silicon(IV) oxide (Pnma, no. 62) by r²SCAN => volume 8.4 Å³/atom [experiment: SiO2 (P3221): volume = 12.56 Å³/atom (298 K, diffraction)]
SrTiN2 (P4/nmm) by r²SCAN => volume 14.5 Å³/atom
Li2WO3(TeO3) (P21/c, no. 14) by GGA-PBEsol => volume 12.0 Å³/atom [experiment: volume = 12.21 Å³/atom (293 K, diffraction)]
Zr2PdAu (Fm-3m, no. 225) by WC => volume 18.9 Å³/atom
YPd2Zn (Fm-3m) by BLYP => volume 19.2 Å³/atom
Tl2NiGeO6 (C2/m, no. 12) by r2SCAN+U => volume 11.2 Å³/atom
Pd5ZnS (P4/mmm, no. 123) by r²SCAN => volume 14.9 Å³/atom
Ba3Os4O12 (Im-3m, no. 229) by r²SCAN => volume 13.1 Å³/atom
VIrRh2 (P4/mmm, no. 123) by SG4 => volume 13.4 Å³/atom
TaNb2N3 (Immm) by r²SCAN => volume 10.8 Å³/atom
Pd5In (C2/m, no. 12) by HSE => volume 15.6 Å³/atom
sodium hexabromorhenate(IV) (R-3, no. 148) by r2SCAN+rVV10 => volume 28.4 Å³/atom
CdLa3O (Pm-3m), +1% uniaxial strain along [110] by optB88-vdW => volume 26.3 Å³/atom
Cs3Gd2Br9 (R-3c, no. 167) by r2SCAN+rVV10 => volume 36.5 Å³/atom
LuInOSe2 (P4/nmm, no. 129) by r²SCAN => volume 20.6 Å³/atom
CuSn2O3 (P21/c, no. 14) by r2SCAN+rVV10 => volume 13.6 Å³/atom
NbVO5 (Pnma, no. 62) by HISS => volume 16.1 Å³/atom
tricalcium tungstate (R-3, no. 148) by r²SCAN => volume 13.8 Å³/atom [experiment: Ca3WO6 (P21/c): volume = 12.91 Å³/atom (diffraction)]
WMoS3Se (Pmc21, no. 26) by PET-MAD-S 1.6+D3(BJ) (machine-learned potential) => volume 18.6 Å³/atom
A15 Nb3Ga (Pm-3n, no. 223) by MS-B86bl => volume 17.1 Å³/atom [experiment: volume = 17.21 Å³/atom (diffraction)]
BaCr2O4 (P21/m) by r2SCAN+rVV10 => volume 12.8 Å³/atom [experiment: BaCr2O4 (Pmmn): volume = 13.37 Å³/atom (diffraction)]
Hf5FeRu4 (P4/mmm, no. 123) by r²SCAN => volume 16.6 Å³/atom
Li8TaO6 (P-1) by r²SCAN => volume 8.6 Å³/atom
CuSb2 (P-3m1, no. 164) by r2SCAN+rVV10 => volume 22.5 Å³/atom
Y2Ga2Ge2N (I4/mmm) by PET-MAD-S 1.6 (machine-learned potential) => volume 18.4 Å³/atom
Ge7S5SeTe (R3m, no. 160) by MACE-MPA-0 (machine-learned potential) => volume 22.5 Å³/atom
wurtzite-derived Zn3MoN4 by r²SCAN => volume 12.1 Å³/atom [experiment: volume = 12.33 Å³/atom (295 K, diffraction)]
MgBeGe2P4 (I-4, no. 82), +2% (110) biaxial strain by HSE => volume 20.2 Å³/atom
MgIrP (P-6m2, no. 187) by SevenNet-l3i5 (machine-learned potential) => volume 17.2 Å³/atom
Zr4RhFe (I422, no. 97) by GGA-PBEsol => volume 18.8 Å³/atom
PdPtSi2 (P21/m, no. 11) by r²SCAN => volume 14.9 Å³/atom
Ca3Pt7Au2 (R-3m, no. 166) by r²SCAN => volume 18.8 Å³/atom